{"formula": "Ti4NiC2", "sg": "Cmcm", "case": "pH: 7", "xc": "a Pourbaix diagram (r2SCAN, with tabulated energies of ions and oxides)", "driving force to decompose in water at pH 7 and 1.23 V [eV per atom]": 6.15, "share of its atoms other than O and H that dissolve or leave as gas at pH 7 and 1.23 V [%]": 43, "volume of the solids with oxygen that it turns into at pH 7 and 1.23 V, over its own": 1.4}
{"formula": "YAu3Ga2", "sg": "C2/m", "case": "pH: 7", "xc": "a Pourbaix diagram (r2SCAN, with tabulated energies of ions and oxides)", "driving force to decompose in water at pH 7 and 1.23 V [eV per atom]": 2.80, "share of its atoms other than O and H that dissolve or leave as gas at pH 7 and 1.23 V [%]": 17, "volume of the solids with oxygen that it turns into at pH 7 and 1.23 V, over its own": 0.5}
{"formula": "Bi16Te23", "sg": "C2/m", "case": "pH: 7", "xc": "a Pourbaix diagram (r2SCAN+rVV10, with tabulated energies of ions and oxides)", "driving force to decompose in water at pH 7 and 1.23 V [eV per atom]": 3.33, "share of its atoms other than O and H that dissolve or leave as gas at pH 7 and 1.23 V [%]": 38, "volume of the solids with oxygen that it turns into at pH 7 and 1.23 V, over its own": 0.6}
{"formula": "zircon-type YVO4", "case": "pH: 7", "xc": "a Pourbaix diagram (r2SCAN, with tabulated energies of ions and oxides)", "driving force to decompose in water at pH 7 and 1.23 V [eV per atom]": 0.00, "share of its atoms other than O and H that dissolve or leave as gas at pH 7 and 1.23 V [%]": 0.00, "volume of the solids with oxygen that it turns into at pH 7 and 1.23 V, over its own": 0.0}